Q: What does PET-OMat-S+D3(BJ) (machine-learned potential) give for Al1 Cl6 Y1 (space group C2, monoclinic) (-2% biaxial strain in the (001) plane)?
A: The E_strained − E_unstrained is 4.141 meV/atom and the mean in-plane normal stress in the tension-positive convention is -1.316 GPa.

Task: estimate the DFT-r2SCAN result for Al7 Eu2 Zn1 (space group P4mm, tetragonal).
Answer: Drude plasma frequency 3.55 eV, r.m.s. Fermi speed 6.19 ×10⁵ m/s, ρ0λ product 26.8 ×10⁻¹⁶ Ω m², smallest principal plasma frequency 2.06 eV, Drude plasma energy (maximum over directions) 4.09 eV and ρ0λ along the best axis 20.9 ×10⁻¹⁶ Ω m²

Task: estimate the DFT-r2SCAN result for Cu2GaBSe4 (space group I-4).
Answer: maximum longitudinal piezoelectric coefficient e33* 0.02 C m⁻², maximum longitudinal piezoelectric coefficient d33* 0.3 pC/N, highest shear-mode piezoelectric charge coefficient 2.5 pC/N, unsigned hydrostatic piezo coefficient dh 0.0 pC/N, effective g33 along the optimum direction 3.1 mV m/N and maximum thickness-mode electromechanical coupling coefficient k_t² 0.0 %

Task: estimate the r²SCAN+rVV10 result for melt-quenched amorphous Sn0.49In0.31Al0.2O1.75 (remark: a learned potential made the glass).
Answer: density ρ 6.14 g/cm3

Task: estimate the DFT-r2SCAN result for Hg1 Sc1 Y1 (space group P2_1/m, monoclinic).
Answer: nearest-neighbour Sc–Hg distance 2.80 angstrom and nearest-neighbour Y–Hg distance 2.98 angstrom

Task: estimate the DFT-HSE06 result for As2 Ba1 Sn2 (space group R-3m, rhombohedral).
Answer: calculated VBM–CBM gap 0.00 eV

Task: estimate the DFT-r2SCAN result for Ge2 Se1 Sn4 Te5 (space group P3m1, trigonal).
Answer: calculated VBM–CBM gap 0.45 eV

Task: estimate the DFT-r2SCAN result for Ce1 Cs3 F9 K2 (space group P-3m1, trigonal).
Answer: mean Bader effective charge QB of Cs 0.91 e, mean Bader effective charge QB of K 0.88 e, mean Bader effective charge QB of Ce 2.61 e and mean Bader effective charge QB of F -0.79 e

Task: estimate the HISS result for Ba2 Cd1 In1 (space group Immm, orthorhombic).
Answer: calculated VBM–CBM gap 0.00 eV

Task: estimate the r²SCAN+D3(BJ) result for In2Te3 (diindium tritelluride) (space group Cmc2_1, orthorhombic) (-0.5% biaxial strain in the (001) plane).
Answer: average volume per atom 33.8 Å3/atom
Experiment gives unstrained In2Te3 (F-43m) a volume of 35.18 Å³/atom (diffraction).

Q: What does the RPA on formation and cohesion (on r²SCAN's orbitals) give for alpha-germanium monotelluride (space group R3m, rhombohedral)?
A: The RPA atomization energy per atom is 3.04 eV atom⁻¹.
When GeTe (R3m) is measured, the cohesive energy is 589 kJ/mol (heats of formation).

Task: estimate the r²SCAN+D3(BJ) result for C2H8CdI2N4Te2 (space group P2_1/c, monoclinic).
Answer: average volume per atom 17.9 Å3/atom

Task: estimate the r²SCAN+rVV10 result for Fm-3m CdO(100) on Pnma SrIn2O4(001).
Answer: work of separation W_sep 1.44 J m-2, shortest film–substrate distance 2.23 angstrom and interfacial dipole -0.64 eV

Q: What does PET-OMAD-S (machine-learned potential) give for Ag1 Cu2 Sn4 (space group C2/m, monoclinic)?
A: The average volume per atom is 20.5 Å3/atom.

Q: What does DFT-r2SCAN give for lutetium aluminum garnet (Lu3Al5O12)?
A: The enthalpy of formation is -3.56 eV atom⁻¹.

Task: estimate the DFT-r2SCAN result for SiN2 (space group Pa-3).
Answer: αe 0.918, polaron binding energy for electrons 104 meV, electron polaron mass 0.79 m_0, Fröhlich polaron coupling constant for holes 1.04, polaronic binding energy of a hole 118 meV and mean longitudinal optical phonon energy 112 meV

Task: estimate the r²SCAN+U result for perovskite GdVO3.
Answer: compliance coefficient S11 (0 K) 5.24 1/TPa, compliance coefficient S22 (0 K) 3.97 1/TPa, compliance coefficient S33 (0 K) 5.23 1/TPa, compliance coefficient S12 (0 K) -1.23 1/TPa, compliance coefficient S13 (0 K) -2.31 1/TPa and compliance coefficient S23 (0 K) -1.04 1/TPa

Q: What does r²SCAN+SOC give for electrons in Sb2SiTe4 (space group R-3m) (remark: The undoped crystal's own electrons and holes change the coefficient by 10 μV/K or more up to 10¹⁹ per cm³ at 300 K, up to 10²⁰ at 600 K and up to 10²⁰ at 900 K, and the second set's often at heavier doping and lower temperature too. Those values, of which some even have their sign reversed, hang on the gap, and on giving electrons and holes the same relaxation time. r2SCAN usually makes a gap too narrow. HSE06 gives these bands a gap of 0.13 eV)?
A: The thermoelectric power at 600 K and a carrier density of 1e+18 cm⁻³ is 62 μV K⁻¹, the thermoelectric power at 600 K and a carrier density of 1e+20 cm⁻³ is -156 μV K⁻¹ and the thermoelectric power at 600 K and a carrier density of 1e+21 cm⁻³ is -109 μV K⁻¹.

Q: What does r²SCAN+rVV10 give for C1 Sb7 (space group P2/m, monoclinic)?
A: The average volume per atom is 28.8 Å3/atom.

Q: What does AM05 give for Cr1 Sn4 (space group Im-3m, cubic) (remark: without LO-TO splitting)?
A: The ω_max(Γ) is 248 cm^-1.

Q: What does r²SCAN+rVV10 give for Ce3 Cs4 S8 Y1 (space group R-3m, rhombohedral)?
A: The mean atoms-in-molecules (AIM) basin volume for Cs is 36.7 Å^3, the mean atoms-in-molecules (AIM) basin volume for Ce is 20.7 Å^3, the mean atoms-in-molecules (AIM) basin volume for Y is 15.1 Å^3 and the mean atoms-in-molecules (AIM) basin volume for S is 33.6 Å^3.

Task: estimate the DFT-r2SCAN result for Bi1 Nb1 O5 Sr1 (space group P4/mmm, tetragonal).
Answer: average volume per atom 16.1 Å3/atom

Task: estimate the a hydrogen-like model (on r²SCAN's band mass) result for interstitial Cl in Cu2 Hg1 Sn1 Te4 (space group I-42m, tetragonal) (remark: a hydrogen-like estimate).
Answer: donor level below the CBM 0.01 eV and trap depth of the deepest defect level, relative to the nearest band edge 0.01 eV

Task: estimate the r²SCAN+rVV10 result for Bi1 O5 Sc2 (space group P1, triclinic).
Answer: enthalpy of formation -2.83 eV atom⁻¹